Values from experiment

Ni9Te5Pb6O30 (P6322, Z = 2, diffraction) by measurement -> cell volume 1235 Å³
CaIr2 (MgCu2 type, Fd-3m, Z = 8) by measurement -> cell volume 427 Å³
Sr2CoClO3 (P4/nmm, Z = 2, diffraction) by measurement -> cell volume 213 Å³
Sr (β, hcp, P63/mmc, 2 atoms per cell) by measurement -> cell volume 113.4 Å³
Sm4CdNi (F-43m, Z = 16, Guinier powder X-ray diffraction) by measurement -> cell volume 2565 Å³
K5Te3 (I4/m, Z = 4, diffraction) by measurement -> cell volume 1202 Å³
CoMnSn (Ni2In type, P63/mmc, Z = 2, 295 K, X-ray powder diffraction) by measurement -> cell volume 84.16 Å³
NaMg3Al6(BO3)3Si6O18(OH)4 (dravite, R3m, hexagonal axes, Z = 3) by measurement -> cell volume 1581 Å³